{"compound": "Heusler InMnPd2", "system": "+1.5% biaxial strain in the (001) plane", "method": "r²SCAN", "electronic DOS in a window of about ±0.2 eV centered on the Fermi energy [states/eV per atom]": 0.420, "mean Fermi speed [10⁵ m/s]": 8.378, "DOS spin polarization near E_F [%]": -18.94, "maximum local spin moment [μ_B]": 4.313, "energy difference ΔE with respect to the unstrained lattice [meV atom⁻¹]": 0.974, "average of the two in-plane principal stresses (tension taken as positive) [GPa]": 0.720, "observed": "unstrained InMnPd2 (Fm-3m): ordered moment = 4.3 μB (powder, for Mn, neutron diffraction)"}
{"compound": "As4BrKO6", "space_group": "P6/mmm", "system": "at 300 K", "method": "r²SCAN+rVV10", "v_median of heat carriers along the axis of smallest κ [km s⁻¹]": 1.6, "median lifetime of phonons carrying heat along the worst-conducting direction [ps]": 4.9}